DFT results

When a (0001)-oriented surface of Hf3Sc (P63/mmc) (5.0 Å slab) is calculated with PW91, the workfunction is 4.02 eV. We ran PBE on a sheet of MoReS4 (Cm) (1 layer) and found that its workfunction is 4.33 eV. We ran PBE on the (100) surface of BaMo4P4 (Cmmm) and found that its workfunction is 1.29 eV. When a (100)-oriented surface of ordered Hf0.5Zr0.5O2 (Cmmm) (3.4 Å slab) is calculated with PBEsol, the workfunction is 5.89 eV. As measured, HfC (Fm-3m) has a work function of 3.4 eV. We ran PBEsol on the (110) surface of rock-salt HfC (Fm-3m) (8.1 Å film) and found that its workfunction is 3.80 eV. In experiments on Ti (P63/mmc), the work function is 4.33 eV. When a (001)-oriented surface of Ti (Fm-3m) (14.2 Å slab) is calculated with PBEsol, the workfunction is 4.16 eV. When a (001)-oriented surface of CN2Ti3 (Immm) (13.5 Å slab) is calculated with PBE, the workfunction is 2.91 eV. When a (10-2)-oriented surface of HfZr2 (C2/m) is calculated with r²SCAN, the workfunction is 3.85 eV. When a neutral Se_Ga center (next to 1 Ga and 3 Te) in a sheet of ordered GaTe0.5Se0.5 (cell size N_atoms = 64) is calculated with PBE (remark: doubtful), the workfunction is 4.98 eV. We ran optB88-vdW on a (110)-oriented surface of SeTe (P4/mmm) (14.3 Å slab) and found that its workfunction is 4.96 eV. When a (10-10)-oriented surface of MoN2Ta (P-3m1) (5.0 Å slab) is calculated with PBEsol, the workfunction is 4.67 eV. We ran PBEsol on a two-dimensional crystal of NbS2 (+3% in-plane uniaxial strain perpendicular to the shortest lattice vector) and found that its workfunction is 6.11 eV. We ran r²SCAN on a (101)-oriented surface of B2CCu2La (I4/mmm) and found that its workfunction is 2.15 eV. When a (10-12)-oriented surface of HfTi2 (P6/mmm) is calculated with r²SCAN, the workfunction is 3.65 eV. We ran PBEsol on a (001) slab of CTa (thickness ~9 Å, Hf replacing the outermost Ta atoms) and found that its workfunction is 3.42 eV. When a sheet of NbMoSe4 is calculated with SCAN, the workfunction is 5.61 eV.